Calculated properties

Ta3W2 (space group I4/mmm)
functional: r²SCAN
K0: 241 GPa
experiment: Ta0.6W0.4 (alloy, Im-3m): bulk modulus 237.9 GPa (298 K, ultrasonic pulse superposition)

N5 Sc6 (space group C2/m, No. 12)
functional: LDA
K0: 187 GPa

Ba3Lu2YInO9 (space group R3)
functional: r²SCAN
K0: 118 GPa

Sr5 Tl3 (space group I4/mcm, No. 140)
functional: r²SCAN
K0: 23 GPa